When Ga3CoNb2 in P6_3/mmc is calculated with DFT-r2SCAN, the magnitude of CQ(Co) is 19.2 MHz, the highest ν_NQR(Co) is 4.12 MHz, the gallium electric field gradient (Vzz) is -5.95 ×10²¹ V/m², the Ga-site field-gradient asymmetry parameter is 0.48, the magnitude of CQ(Ga) is 24.6 MHz and the highest ν_NQR(Ga) is 12.8 MHz.
We ran DFT-r2SCAN on A15 IrV3 and found that its 1D u_rms(V) at 298 K is 0.058 Å and its 1D u_rms(Ir) at 298 K is 0.051 Å.
We ran DFT-r2SCAN on In3Rh4Mg in Cmmm and found that its calculated density is 10.07 g/cm³, its ⟨dNN⟩ is 2.742 Å, its unit-cell parameter a is 6.352 Å, its unit-cell parameter b is 12.69 Å, its cell length c is 3.192 Å and its average nearest-neighbor distance at the 8-coordinate In site is 2.754 Å.
We ran DFT-r2SCAN on RbAg3CdC6N6 in P312 (remark: signs depend on the cell's orientation) and found that its linear electrooptic coefficient r22 (ionic term) is -0.48 pm/V and its linear electrooptic coefficient r41 (ionic term) is 0.10 pm/V.
We ran vdW-DF-cx on LiYCl4 in C2/m (+2% uniaxial strain along [010]) and found that its min. optical phonon freq. at Γ (imag. as negative) is 65.54 cm^-1.
When Pd5ZnIn4 in P4/mmm is calculated with DFT-r2SCAN, the zinc electric field gradient (Vzz) is 0.83 ×10²¹ V/m², the Zn-site field-gradient asymmetry parameter is 0.00, the magnitude of CQ(Zn) is 2.45 MHz and the highest ν_NQR(Zn) is 0.736 MHz.
We ran HSE06+D3(BJ) on NbIO4F2 in P1 and found that its formation enthalpy is -1.77 eV per atom.
We ran evGW0@PBEsol on wurtzite GaP in P6_3mc (pressurized to 2 GPa) and found that its calculated bandgap is 2.25 eV. When GaP (wurtzite, P63mc) is measured, the band gap is 2.13 eV (nanostructure, 4 K).
When ordered Mg0.25Cd0.75S0.875Se0.125 in P3m1 is calculated with DFT-r2SCAN, the cell volume per atom is 25.2 Å³ per atom.
We ran r2SCAN+rVV10 on TaS2 in R-3m and found that its Ta phonon band center is 117 cm^-1 and its S phonon band center is 293 cm^-1.
When AlInCa2O5 in Cmc2_1 is calculated with DFT-r2SCAN, the static k value is 14.2.
When WTa2SeS5 in Cm is calculated with r2SCAN+rVV10, the reflectance at 450 nm is 35 %, the reflectance at 550 nm is 27 %, the reflectance at 633 nm is 24 % and the reflectance at 650 nm is 24 %.